First-principles data

1. CuPd₆Sr₂ (R3̄m, No. 166): r2SCAN meta-GGA formation energy from the elements -0.40 eV per atom
2. Na₂CuSe₂O₈ (P1̄, No. 2): r²SCAN+U asymptotic Curie temperature 3.3 K
3. Bi₂Pd₄Zr₃Sb₂ (I4̄2m, No. 121), at 600 K: r2SCAN meta-GGA lattice thermal conductivity κL in the a direction 3.1 W/(m K), b-axis lattice thermal conductivity 3.1 W/(m K), lattice thermal conductivity along [001] 3.0 W/(m K)
4. PuPaCd₂O₈ (Cmmm, No. 65): r²SCAN shifted to the HSE06 gap refractive index for 589 nm light polarised parallel to the a-axis 2.42, nb(589 nm) 2.20, real part of the refractive index for E ∥ c at 589 nm 2.56
5. C₁₆H₁₁AgF₂N₃O₂P (P1̄, No. 2): r²SCAN+rVV10 shear modulus μ 9.2 GPa, Young's modulus of elasticity 24.2 GPa, Poisson's coefficient ν 0.31, D_calc 1.90 g cm⁻³, bulk modulus (K) 11.3 GPa, universal anisotropy factor AU 25
6. Sc3GeSi4 (P-6): GGA-PBEsol D_calc 4.00 g cm⁻³, decomposition energy (negative if stable) 22 meV/atom, electronic density of states at the Fermi level N(EF) 0.42 per eV per atom
7. AuCu3-type In₃Tm: r2SCAN meta-GGA mean atomic volume 24.5 Å³ per atom [lab value: volume = 23.72 Å³/atom (diffraction)]
8. Nb₂Sr₃CS₄ (C2/c, No. 15): r2SCAN meta-GGA maximum on-site magnetic moment 0.21 Bohr magnetons, saturation magnetization 0.00 T, magnitude of the spin polarization at the Fermi level 0.00 %, energy advantage of parallel spin alignment over the best alternative arrangement -5 meV per magnetic atom
9. C12H13NO4 (P-1): r²SCAN+rVV10 ΔE_hull 201 meV/atom, cohesive energy 4.93 eV per atom, D_calc 1.45 g cm⁻³
10. Mn₄Mg₄Si₃Ge (I4mm, No. 107), +1.5% uniaxial strain along [110]: HSE06 hybrid DFT (remark: not the ground state) DOS within ~0.4 eV of EF 0.283 states/eV per atom, spin polarisation near the Fermi level -17.21 %, largest atomic spin magnetic moment 4.174 Bohr magnetons
11. V6FePd (Pm-3): r2SCAN meta-GGA average atomic basin volume of vanadium from Bader analysis 11.5 Å3, average atomic basin volume of iron from Bader analysis 16.4 Å3, average atomic basin volume of palladium from Bader analysis 19.7 Å3
12. CuCoGaO4 (Imma): r²SCAN+U mean atomic volume 10.2 Å³ per atom